Task: estimate the r²SCAN with HSE06 band edges result for Co on Cu's site in CaCuAs (space group P63/mmc) (in the growth that favours it most) (remark: further charges may be stable).
Answer: formation energy with Fermi level at valence band top (charge +1) 1.19 eV, formation energy with Fermi level at valence band top (charge 0) 0.53 eV, formation energy with Fermi level at valence band top (charge -1) 0.89 eV and formation energy with Fermi level at valence band top (charge -2) 1.58 eV

Q: What does PBEsol give for RbCl3 (space group R-3m)?
A: The static dielectric constant is 7.

Task: estimate the HSE06 result for half-Heusler HfRhBi.
Answer: theoretical smallest direct gap 0.756 eV

Q: What does r²SCAN+rVV10 with dielectric-dependent hybrid r²SCAN band edges give for ZnSnP$_2$(101) (I$\bar{4}$2d) on top of MgSiAs$_2$(101) (I$\bar{4}$2d), lattice match 2 (remark: not checked against measurements)?
A: The valence offset (film less substrate) is 0.27 eV and the conduction offset (film less substrate) is 0.08 eV.

Task: estimate the PBEsol result for rhombohedral AlBAs$_2$ (space group No. 160) (at a pressure of 5 GPa).
Answer: lowest optical phonon at the zone centre (negative if imaginary) 45.74 cm⁻¹

Q: What does r²SCAN shifted to the HSE06 gap give for orthorhombic Cm$_2$WN$_4$ (space group No. 70)?
A: The theoretical onset above band gap is 0.42 eV, the onset of direct absorption at 10 per μm is 3.36 eV, the direct absorption at 589 nm is 0.070 per μm and the efficiency of an ideal solar cell 0.5 μm thick by direct absorption is 13.0 %.

Q: What does r2SCAN give for orthorhombic Ba$_3$Sr$_3$Pd$_4$ (space group No. 38)?
A: The nearest neighbours (Pd–Pd) is 2.85 Å, the nearest neighbours (Sr–Pd) is 3.25 Å and the nearest neighbours (Ba–Pd) is 3.32 Å.

Task: estimate the r2SCAN result for orthorhombic Tb$_3$NS$_3$ (space group No. 62) (at a temperature of 600 K).
Answer: frequency below which heat is carried in 100 nm grains (50%) 54 cm-1 and frequency below which heat is carried in 100 nm grains (90%) 231 cm-1

Task: estimate the r²SCAN+rVV10 result for orthorhombic Ba$_6$TeSe$_4$ (space group No. 63).
Answer: electrons per atom (filled shells, Se 4p) 5.4 and band centre from the Fermi level (filled shells, Se 4p) -3.67 eV

As measured, LaAgTiO4 (P4/nmm) at ambient pressure has a = 3.747, c = 13.275 Å (diffraction).
Q: What does HSE06 give for tetragonal LaAgTiO$_4$ (space group No. 129) (at a pressure of 6 GPa)?
A: The lattice constant a is 3.677 Å, the lattice constant c is 13.23 Å, the density is 6.657 g/cm³, the mean distance to the nearest neighbour is 2.048 Å, the shortest distance from La to its first shell of neighbours is 2.361 Å and the longest distance from La to its first shell of neighbours is 2.647 Å.

Q: What does r2SCAN give for tetragonal MgAg$_2$Au (space group No. 123)?
A: The colour CIELAB (L*) is 95, the colour CIELAB (a*) is -2, the colour CIELAB (b*) is 3 and the colour CIELAB (C*) is 3.

Q: What does r2SCAN give for BaSbO2Cl (space group Cmcm) (at 600 K)?
A: The lattice thermal conductivity within one 100 nm grain (a) is 1.4 W/(m K), the lattice thermal conductivity within one 100 nm grain (b) is 0.65 W/(m K) and the lattice thermal conductivity within one 100 nm grain (c) is 3.3 W/(m K).